Simulation summary

When monoclinic NaYGe₂O₆ (space group C2/c) is calculated with DFT-HSE06, the calculated band gap is 5.43 eV.
When trigonal Cu₃P₂Se₈ (space group P-3m1) is calculated with DFT-HSE06, the calculated band gap is 0.99 eV.
When monoclinic RbKMnCl₄ (space group P2₁/m) is calculated with DFT-HSE06, the calculated band gap is 5.31 eV.
We ran DFT-r2SCAN on trigonal Ir₂Ga₃ (space group P-3m1) and found that its calculated band gap is 0.00 eV.
When monoclinic InGaAl₂N₄ (space group C2/m) is calculated with DFT-HSE06, the calculated band gap is 3.36 eV.
When Pb2MgO5 (space group Cmcm) is calculated with DFT-HSE06, the calculated band gap is 1.44 eV.
We ran DFT-HSE06 on monoclinic La₄Cr₄SeS (space group C2/m) (remark: not the ground state; doubtful) and found that its calculated band gap is 0.00 eV.
When orthorhombic CsMgZn₃P₃ (space group Pmm2) is calculated with DFT-r2SCAN, the calculated band gap is 0.84 eV.
We ran TPSSh on Bi2Sb4SeTe8 (space group Cm) (+2.4% biaxial strain in the (001) plane) and found that its calculated band gap is 0.46 eV.
When AlB2N2P (space group I-4m2) is calculated with PBE0, the calculated band gap is 2.85 eV.
We ran DFT-r2SCAN on monoclinic Sm₂Zr₃Ge₄ (space group P2₁/c) (remark: 4f levels left out) and found that its calculated band gap is 0.00 eV.
We ran DFT-r2SCAN on γ-TeO2 (space group P212121) and found that its calculated band gap is 3.49 eV. When TeO2 (P41212) is measured, the band gap is 3.58 eV (powder, 295 K, diffuse reflectance).
When rhombohedral CdAlSbTe (space group R3m) is calculated with GW (G₀W₀@r2SCAN), the calculated band gap is 1.92 eV.
We ran DFT-HSE06 on CsHgBr2F (space group P21/m) and found that its calculated band gap is 3.21 eV.
We ran r2SCAN+rVV10 on tetragonal Cu₃SnTe₄ (space group I-42m) (no spin) and found that its calculated band gap is 0.00 eV.
When cubic C₄H₁₂Br₄FeAs (space group F-43m) (at 3 GPa) is calculated with HSE06+D3, the calculated band gap is 2.84 eV.
We ran DFT-HSE06 on hexagonal K₂OsO₃ (space group P6₃/m) and found that its calculated band gap is 3.22 eV.
When tetragonal Sr₂CuO₂Cl₂ (space group I4/mmm) is calculated with DFT-HSE06, the calculated band gap is 2.73 eV. Measurements on Sr2CuO2Cl2 (I4/mmm) find an optical gap of 2.0 eV (roughly, at the peak of the charge-transfer exciton, at an unstated temperature, from the optical absorption spectrum).
We ran DFT-HSE06 on orthorhombic PbBi₄Ta₂O₁₁Te (space group Ima2) and found that its calculated band gap is 0.89 eV.
When Sc3Ni7B2 (space group R-3m) is calculated with DFT-r2SCAN, the calculated band gap is 0.00 eV.
We ran sX-LDA on RbKInP (space group P63mc) (on the lattice of RbKNaP) and found that its calculated band gap is 0.35 eV.
When Mg2Si (space group Fm-3m) (+4.5% shear strain between [001] and [110]) is calculated with HSE12, the calculated band gap is 0.49 eV. Measurements on unstrained Mg2Si (cubic, Fm-3m) find a band gap of 0.77 eV.
We ran G0W0 with spin-orbit coupling on orthorhombic HfSnSe₃ (space group Pnma) and found that its calculated band gap is 1.80 eV.
When Zr2TaWC3N (space group P3m1) is calculated with DFT-r2SCAN, the calculated band gap is 0.00 eV.